| Crystal | Space group | Case | experiment | Functional | Remark | Result |
|---|---|---|---|---|---|---|
| AgGaI3Br | P1 | - | - | r²SCAN+rVV10 | - | energy offset between the first and second valence bands 0.01 eV |
| HfPdAs | I4/mmm | - | - | r2SCAN meta-GGA | - | mean ε2 over 800–2500 nm (interband only, no Drude term) 27 |
| Pnma LaYO3(110) on P63/mmc LiNbO2(0001) | - | - | - | r²SCAN+rVV10 | - | work of interfacial separation 1.40 J/m^2; closest atomic contact across the interface 1.78 angstrom; interface dipole potential 0.431 eV |
| Hf2AgIn3 | P4/mmm | - | - | r2SCAN meta-GGA | - | ⟨q_Bader⟩(Hf) 0.79 e; ⟨q_Bader⟩(Ag) -0.28 e; ⟨q_Bader⟩(In) -0.43 e |
| Ni4Ge3Si | P2_1/m | - | - | PBEsol+DMFT at 600 K with a fixed double counting, paramagnetic | - | DMFT gap in the paramagnetic phase 0.0 eV; m*/m_DFT from DMFT 1.16; DMFT Sommerfeld coefficient Cel/T per formula unit 5.8 mJ/(mol K²); maximum instantaneous local moment along a single axis (DMFT) 0.99 Bohr magnetons; maximum persistent local moment μ_loc (one Cartesian component, paramagnetic DMFT) 0.03 Bohr magnetons |
| 36H-SiC | P3m1 | - | SiC (3C, F-43m): electronic permittivity = 6.52; SiC (phase not stated): size of the birefringence = 0.043 (visible); SiC (α, P63mc): refractive index = 2.68 | r²SCAN shifted to the HSE06 gap | - | RI (long-wavelength limit) 2.50; high-frequency dielectric constant 6.25; optical constant n at 589 nm 2.57; double refraction at long wavelengths 0.034; birefringence at 589 nm 0.041; Abbe number Vd 31 |
| TaNi9In2 | P4/mmm | - | - | r2SCAN meta-GGA | - | size of the In NMR quadrupolar coupling CQ 10.4 MHz; highest zero-field quadrupole resonance frequency of the In nuclei 1.73 MHz |
| HfFeIrAl | F-43m | - | - | DFT (PBEsol) | - | frequency of the lowest Γ-point optical mode (negative values denote imaginary frequencies) 184.0 cm^-1 |
| YZrW4 | F-43m | - | - | r2SCAN meta-GGA | - | R at λ = 450 nm 61 %; R at λ = 550 nm 62 %; R at λ = 633 nm 59 %; R at λ = 650 nm 59 % |
| ZrSiO4 | I41/amd | Zr on Si's site, in the growth that favours it most | - | r²SCAN with HSE06 band edges | - | E_form at the VBM (q = 0) 2.97 eV; E_form at the VBM (q = -2) 16.50 eV |
| Ti4AuAg | Cmmm | - | - | EAM (force field) | doubtful: it relaxed to a cell whose proportions differ from the given one's by over 8% | frequency of the lowest Γ-point optical mode (negative values denote imaginary frequencies) 92.73 cm^-1 |
| K2NiBr6 | Fm-3m | - | - | r²SCAN+U+rVV10 | - | calculated band gap 0.00 eV |
| Ta3PdAu | I4mm | - | - | r2SCAN meta-GGA | - | Ta 5d PDOS at EF (states/eV/Ta atom) 0.61; Pd 4d PDOS at EF (states/eV/Pd atom) 0.19; Au 5d PDOS at EF (states/eV/Au atom) 0.093 |
| ordered TiTa0.5Nb0.5Cu4 | C2/m | (010) biaxial strain, ε = -2% | - | PET-OMAD-S (machine-learned potential) | - | E(ε) − E(0) 11.48 meV per atom; average in-plane normal stress (+ tensile, − compressive) -7.177 GPa |
| SrLaScO4 | I4mm | - | - | r²SCAN shifted to the HSE06 gap | - | lowest photon energy with direct absorption coefficient α_dir ≥ 1 μm⁻¹ 5.30 eV; calculated blueshift of the absorption onset from the bandgap 0.45 eV; lowest photon energy with direct absorption coefficient α_dir ≥ 10 μm⁻¹ 6.03 eV; direct contribution to the absorption coefficient at 589 nm 0.00 per μm; theoretical maximum power conversion efficiency of a 0.5 μm thick solar cell from direct absorption 0.0 % |
| marcasite sodium superoxide | - | - | - | HSE06 hybrid DFT | - | high-frequency dielectric constant 2.08; n 1.44; n_max − n_min 0.099; below-bandgap Fresnel reflectance 0.033; electronic part of the polarisability (αel) 2.49 Å³ per formula unit |
| LiScNiSn | F-43m | - | - | DFT (PBEsol) | - | volumetric mass density 6.251 g/cm³; average nearest-neighbor distance ⟨dNN⟩ 2.704 angstrom; a-axis length 6.246 angstrom; mean Sn-site bond distance (CN = 8) 2.704 angstrom |
| nickel oxide | P6_3/mmc | - | NiO (Fm-3m): optical gap = 3.8 eV (at an unstated temperature, by optical reflectance) | HSE06 hybrid DFT | - | calculated band gap 4.46 eV |
| NaTlF4 | P4/mmm | - | - | r2SCAN meta-GGA | - | density-of-states mass of conduction electrons 0.50 mₑ; electron effective density of states (Nc) at 300 K 8.8e+18 cm^-3; mh* 3.3 mₑ; DOS effective mass m*_DOS (holes) 4.3 mₑ; effective density of states at the valence band edge at 300 K 2.2e+20 cm^-3; energy offset between the first and second valence bands 0.02 eV |
| LiIn(CN2)2 | Pbcn | - | - | r²SCAN shifted to the HSE06 gap | - | lowest photon energy with direct absorption coefficient α_dir ≥ 1 μm⁻¹ 4.55 eV; calculated blueshift of the absorption onset from the bandgap 0.30 eV; lowest photon energy with direct absorption coefficient α_dir ≥ 10 μm⁻¹ 5.09 eV; direct contribution to the absorption coefficient at 589 nm 0.00 per μm; theoretical maximum power conversion efficiency of a 0.5 μm thick solar cell from direct absorption 0.0 % |
| Ag2InGaS4 | I-4 | - | - | r2SCAN meta-GGA | - | density-of-states mass of conduction electrons 0.16 mₑ; electron effective density of states (Nc) at 300 K 1.7e+18 cm^-3; energy difference between the first and second conduction bands 1.94 eV; mh* 1.0 mₑ; DOS effective mass m*_DOS (holes) 1.3 mₑ; effective density of states at the valence band edge at 300 K 3.7e+19 cm^-3 |
| Y3CuSnS7 | P6_3 | - | - | r²SCAN shifted to the HSE06 gap | - | RI (long-wavelength limit) 2.59; high-frequency dielectric constant 6.71; optical constant n at 589 nm 2.77; double refraction at long wavelengths 0.019; birefringence at 589 nm 0.036; lowest photon energy with direct absorption coefficient α_dir ≥ 1 μm⁻¹ 2.77 eV |
| Cs2Te3 | Cmc2_1 | nitrogen substituting for tellurium (N_Te), 4a site (0, 0.28, 0.65), most favorable growth conditions for the defect | - | r²SCAN+rVV10 with HSE06 band edges | - | E_form at the VBM (q = +1) 3.67 eV; E_form at the VBM (q = 0) 3.89 eV; E_form at the VBM (q = -1) 5.16 eV |
| Fe3Al2Si4(010) on top of ZrSiS(001) | - | - | - | r²SCAN+rVV10 | - | work of interfacial separation 1.04 J/m^2; closest atomic contact across the interface 2.26 angstrom; contact potential difference Φ(Fe3Al2Si4) − Φ(ZrSiS) -0.774 eV |